DFT results

r²SCAN run on TaNb2Mn [P4/mmm] finished: calculated band-gap energy = 0.00 eV
SCAN run on scheelite-type CaMoO4 [I4_1/a] finished: c33 = 129 GPa, c44 = 36.9 GPa, c66 = 43.5 GPa [lab value: C33 = 126.5 GPa (single crystal), C44 = 36.9 GPa (tetragonal 4/m, single crystal), C66 = 46.07 GPa (single crystal)]
r²SCAN run on L-Mg2NF, pressurized to 10 GPa finished: volume per atom = 10.0 Å^3/atom [lab value: Mg2NF (I41/amd) at ambient pressure: volume = 11.00 Å³/atom (diffraction)]
r2SCAN+rVV10 run on Ge46Se19S35 glass (at.%) (remark: a learned potential made the glass) finished: density = 3.901 g/cc, Young's modulus = 30.617 GPa, mean number of nearest neighbours = 2.897, average bond length = 2.370 angstrom, formation energy = -0.180 eV/atom
r2SCAN + SOC run on MnF3 [P4_2/mnm] finished: MCA constant = -1.31 MJ/m³, magneto-crystalline anisotropy energy E_MCA = -0.41 meV per magnetic atom
HSE06 + SOC run on orthorhombic KClO4, p-type carriers (remark: The holes are so heavy that they may hop rather than move in bands, which the calculation assumes) finished: Seebeck coefficient (1e+18 cm⁻³ doping, 900 K) = 920 uV/K, Seebeck coefficient (1e+19 cm⁻³ doping, 900 K) = 721 uV/K, Seebeck coefficient (1e+20 cm⁻³ doping, 900 K) = 523 uV/K, Seebeck coefficient (1e+21 cm⁻³ doping, 900 K) = 325 uV/K
HSE06 + SOC run on MgZn2O3 [P-3m1], electrons as charge carriers finished: Seebeck coefficient (1e+18 cm⁻³ doping, 300 K) = -329 uV/K, Seebeck coefficient (1e+19 cm⁻³ doping, 300 K) = -148 uV/K, Seebeck coefficient (1e+20 cm⁻³ doping, 300 K) = -40 uV/K
r²SCAN run on LaCoSn3 [I4mm] finished: colour parameter L* = 78, CIELAB red-green coordinate a* = 2, CIE 1976 b* coordinate = 3, C*_ab = 4
r2SCAN+rVV10 shifted to the HSE06 gap run on LiTl3Te2Se6 [C2/m] finished: index of refraction at 589 nm for light polarized 18° from the c-axis = 4.43, n (E ∥ b, λ = 589 nm) = 4.83, refractive index at 589 nm for light polarized at 35° to a = 5.22
PBEsol run on GdAgSi [P-62m] finished: unit-cell edge length a = 6.981 angstrom, length of lattice vector c = 4.192 angstrom, density = 8.256 g/cc, ⟨d_NN⟩ = 2.763 angstrom, mean bond length at the Si site for 9-fold coordination = 2.840 angstrom
r²SCAN run on BaSn3 [P63/mmc], (10-10) surface, ending in Ba over Sn finished: surface energy γ = 0.41 J m⁻²
PBEsol run on Sc3Li4Si4 [Immm], with the lattice vectors of Sc3Cu4Si4 finished: mean density of states in a window of roughly ±0.4 eV centred on E_F = 0.256 states/eV per atom
r²SCAN run on Sr2Co2As2N [C2/m] (remark: metallic, and in good metals electrons carry most of the heat) finished: B/G = 1.67, longitudinal sound velocity = 4.47 km/s, transverse wave speed c_T = 2.58 km/s, Debye-averaged speed of sound = 2.87 km/s, Debye temperature T_D = 320 K, theoretical minimum κ_L = 0.76 W/(m K)
r2SCAN+rVV10 and r2SCAN run on BPS4 [I222] finished: frequency of the strongest IR mode = 559 cm^-1, absolute infrared intensity of the most intense band = 1621 km/mol, sum of IR intensities = 2450 km/mol, highest infrared-active longitudinal optical mode frequency = 747 cm^-1
r2SCAN with HSE06 band edges run on Sr2Sc2(B2O5)(BO3)2 [P-1], N on O's site, site 1a at 0 0 0, in the growth that favours it most (remark: further charges may be stable) finished: formation energy at the VBM for charge state 0 = 1.98 eV, formation energy at the VBM for charge state -1 = 4.60 eV
r²SCAN run on Sc6Mg2N [Fm-3m] finished: bulk modulus B = 65 GPa
r2SCAN+rVV10 run on BaCaS2 [R-3m] finished: energy above the convex hull = 50 meV/atom, E_coh per atom = 5.07 eV/atom, density = 3.65 g/cc
HSE06 + SOC run on MgZnSe2 [P3m1], electrons as charge carriers finished: largest ratio of power factor to scattering time at 300 K = 1.7 ×10¹⁰ W/(m K² s), largest ratio of power factor to scattering time at 600 K = 4.5 ×10¹⁰ W/(m K² s), largest ratio of power factor to scattering time at 900 K = 8.1 ×10¹⁰ W/(m K² s)
r²SCAN run on Sc3Ru2PdSn3 [P-62m] finished: scandium 3d density of states at the Fermi energy per eV per scandium atom = 0.75, ruthenium 4d density of states at the Fermi energy per eV per ruthenium atom = 0.98, palladium 4d density of states at the Fermi energy per eV per palladium atom = 0.17, tin 5s density of states at the Fermi energy per eV per tin atom = 0.019, tin 5p density of states at the Fermi energy per eV per tin atom = 0.48
r²SCAN run on Ca3Hf2ZrP6 [C2/m] finished: absorption cross section per unit volume of a small sphere in water from 400 to 700 nm = 17 μm²/μm³, absorption cross section per unit volume of a small sphere in water from 700 to 1350 nm = 3.6 μm²/μm³
r2SCAN+rVV10 run on C6H16N2O10Te2V2 [P-1] finished: bulk modulus B = 30 GPa
LDA run on IrCoNi2Si2 [P4mm] finished: E_form = -0.51 eV/atom
HSE06 run on Na2PtH2F8 [C2/m] finished: calculated band-gap energy = 4.77 eV
r2SCAN+rVV10 run on C3H7NS [P212121] finished: energy above the convex hull = 141 meV/atom, E_coh per atom = 4.06 eV/atom, density = 1.29 g/cc
r²SCAN run on Y3Mg2Zn2 [C2/m] finished: electronic density of states at the Fermi level N(E_F) = 0.81 per eV per atom
r2SCAN+rVV10 run on Ba2PdIn [R3m] finished: volume per atom = 40.6 Å^3/atom
r²SCAN run on ZrTi7O16(001) slab [P1] finished: surface energy γ = 1.16 J m⁻²
SevenNet-0 (machine-learned potential) run on Rb2Li2PtO4 [C2/m] finished: bulk modulus B = 69 GPa
r2SCAN+rVV10 run on HfO2-ZrO2-TiO2 glass (molar ratio 56:39:5) (remark: a learned potential made the glass) finished: density = 7.61 g/cc
r2SCAN on a learned potential's paths run on La2Sn2O7 pyrochlore, La vacancy migration, ion charge: 3, path: the easiest finished: migration barrier = 2.97 eV
r2SCAN+U run on Ag2CuPtO4 [P2/m] finished: O 2p PDOS per atom integrated over occupied states = 5.0, barycentre of the filled part of the O 2p band referenced to the valence band edge E_v = -4.43 eV
HSE06 run on chalcopyrite MgSiAs2 [I-42d], +3% isotropic strain within the (001) plane finished: lowest Γ-point phonon frequency excluding acoustic modes (imaginary reported as negative) = 87.56 cm^-1